First-principles data

compound; space group; method; result; lab value
rock-salt AgCl; Fm-3m; revTPSS; calculated Eg (direct) 3.08 eV; smallest direct gap = 5.1 eV (roughly, at an unstated temperature, from the absorption edge)
AmCs₂O₂F₄; C2/m, no. 12; HSE06; calculated Eg (direct) 3.74 eV; -
GaZn₂Mg₂AsSe₄; R3m, no. 160; r²SCAN; calculated Eg (direct) 1.53 eV; -
SrMg5Sb4; P-3m1; r2SCAN+rVV10; "calculated Eg (direct) 1.71 eV; calculated fundamental gap including spin–orbit effects 0.65 eV"; -